DFT results

* LiMnO2 in Pmmn: HSE06 theoretical electronic band gap 3.46 eV
* Ba2HfRuO6 in Fm-3m, No. 225: HSE06 theoretical electronic band gap 0.96 eV
* Al2NbVTe6 in P-1, No. 2: r2SCAN+rVV10 theoretical electronic band gap 0.11 eV
* AlHS in Pnnm: r2SCAN+rVV10 theoretical electronic band gap 3.79 eV
* Zn2SnSe4 in I-42m, No. 121: an optimally tuned hybrid with spin-orbit coupling theoretical electronic band gap 2.25 eV
* C11H11N5O5 in P-1: HSE06 theoretical electronic band gap 2.15 eV
* Cu2MnTi3S8 in R-3m, No. 166: HSE06 theoretical electronic band gap 0.00 eV
* Ba8Mn3N8 in C2/m, No. 12: HSE06 theoretical electronic band gap 0.00 eV
* RbCrP2Se4S3 in C2: r2SCAN+rVV10 theoretical electronic band gap 1.84 eV
* CsRbAu2O4 in Amm2, No. 38, at a pressure of 3 GPa: HSE06 theoretical electronic band gap 3.30 eV
* PbCl2F in I4/mmm, No. 139: evGW@r2SCAN theoretical electronic band gap 2.93 eV
* TaIrSi in F-43m: GW (G0W0@PBEsol) theoretical electronic band gap 1.12 eV
* ZnGa2Te4 in I-42m, No. 121: HSE06 theoretical electronic band gap 1.28 eV; vs experimental value: ZnGa2Te4 (defect chalcopyrite, I-4): band gap 1.35 eV (298 K)
* BaCdIn3 in I-4m2, No. 119, +2% uniaxial strain parallel to [100]: r²SCAN theoretical electronic band gap 0.00 eV
* CuMg2GaSe4 in Pmn21: DD-RSH-CAM with spin-orbit coupling theoretical electronic band gap 3.06 eV
* SrY4Se5 in C2/m: HSE06 theoretical electronic band gap 0.00 eV
* SrCaS2 in R-3m, No. 166, +3% biaxial strain parallel to (10-10), zero out-of-plane strain: PBEsol theoretical electronic band gap 2.27 eV
* Al(SeO3)2·2H2O in P21/c, No. 14: HSE06 theoretical electronic band gap 0.00 eV
* Ba2SO in P-4m2, No. 115: HSE06 theoretical electronic band gap 3.28 eV
* NaNbS3 in Amm2: HSE06 theoretical electronic band gap 0.15 eV
* KGd2CuS4 in Cmcm, No. 63: HSE06 theoretical electronic band gap 1.92 eV
* Cs2SnBrCl3I2 in Fmm2, No. 42: DSH theoretical electronic band gap 3.88 eV
* NaLi2InF6 in R3, No. 146: AM05 theoretical electronic band gap 5.20 eV
* LaTi7O12 in Cc, No. 9: r2SCAN+U theoretical electronic band gap 1.26 eV
* InAl3P3Sb in R3m, No. 160: r²SCAN theoretical electronic band gap 0.81 eV
* InAl2Sb3 in Imm2, No. 44: mBJ theoretical electronic band gap 1.41 eV
* CuTa2O6 in P-421m, No. 113: PBEsol theoretical electronic band gap 0.00 eV; vs experimental value: CuTa2O6 (phase not stated): band gap 2.4 eV (approximate)
* Na2SnO3 in C2/c, No. 15: GW (G0W0@r2SCAN) theoretical electronic band gap 5.28 eV; vs experimental value: band gap 4.2 eV (powder, diffuse reflectance at room temperature)
* Mg2OS in Pmmn, No. 59, +1.6% biaxial strain parallel to (001), zero out-of-plane strain: HSE06 theoretical electronic band gap 4.19 eV
* CuSc5Hf2Ta8O32 in C2, No. 5: HSE06 theoretical electronic band gap 2.82 eV
* BaAgF4 in I4/mcm, No. 140: HSE06 theoretical electronic band gap 3.08 eV
* Ti0.25V0.75O2 in Pnma, No. 62, randomly mixed alloy: HSE06 theoretical electronic band gap 2.52 eV